Calculated properties

According to r2SCAN+rVV10, tellurium disulfide (R-3m) has a volume of 24.9 Å³/atom.
At the DFT (r2SCAN) level, ordered Mg2.5Zn0.5Sn2 (P4/mmm) shows a volume of 22.5 Å³/atom.
According to r2SCAN+D3, Cs5P5Se12 (P-4) has a volume of 33.2 Å³/atom. In the lab, it shows a volume of 33.46 Å³/atom (292 K, diffraction).
At the r2SCAN+rVV10 level, C4H16Cl4CuN2O2 (C2/c) shows a volume of 10.2 Å³/atom.
At the DFT (r2SCAN) level, Li4GeSiO6 (C2) shows a volume of 7.9 Å³/atom.
According to r2SCAN+rVV10, Hf3Bi (Pm-3n) has a volume of 22.0 Å³/atom.
At the rVV10 level, C7H7NO3S (P-1) (at p = 6 GPa) shows a volume of 8.1 Å³/atom. Experimentally, C7H7NO3S (P-1) at ambient pressure has a volume of 10.10 Å³/atom (120 K, diffraction).
According to PET-OMAD-S (machine-learned potential), β-mercury sulfide has a volume of 25.3 Å³/atom. In experiments on it, the volume is 25.05 Å³/atom (diffraction).
According to hybrid DFT (HSE06), Rh3Mo2Mg (P4/mmm) has a volume of 14.4 Å³/atom.
At the DFT-PBEsol level, Au9CuAg2 (C2/m) (+0.75% (100) biaxial strain) shows a volume of 16.6 Å³/atom.
According to DFT (r2SCAN), InTiHf2B (P4/mmm) has a volume of 18.3 Å³/atom.
According to r2SCAN+rVV10, C6H3ClF3NO (P2_1/c) has a volume of 11.3 Å³/atom. When C6H3ClF3NO (P21/c) is measured, the volume is 11.95 Å³/atom (120 K, diffraction).
At the DFT (r2SCAN) level, Zn4Cu5 (I4/mmm) shows a volume of 12.4 Å³/atom.
At the DFT (r2SCAN) level, AlIr5Sc4 (P4/mmm) shows a volume of 15.9 Å³/atom.
According to r2SCAN+rVV10, Ba2Mg2P3 (C2/m) has a volume of 26.4 Å³/atom.
According to DFT (r2SCAN), Ni3Co3Mo (Pmmn) has a volume of 11.6 Å³/atom.
At the r2SCAN+rVV10 level, Cd3TeS2 (Fdd2) shows a volume of 27.9 Å³/atom.
According to r2SCAN+rVV10, SbB3O6 (C2) has a volume of 10.7 Å³/atom.
According to DFT (r2SCAN), In3Sb2As (I4/mmm) (+0.8% [110] uniaxial strain) has a volume of 26.7 Å³/atom.
At the DFT (r2SCAN) level, MoV5Sr6O18 (P-3m1) shows a volume of 11.6 Å³/atom.
According to DFT (r2SCAN), Li3HSe (Pm-3m) has a volume of 12.2 Å³/atom.
At the PET-MAD-S 1.6 (machine-learned potential) level, Ga2ZnMgSr (I-4m2) (+1.5% (110) biaxial strain) shows a volume of 22.3 Å³/atom.
According to r2SCAN+SOC, Ti4CN3 (P2/m) has a volume of 9.7 Å³/atom.
At the DFT (r2SCAN) level, ordered In0.25Ga0.75N (Pmn2_1) shows a volume of 12.3 Å³/atom.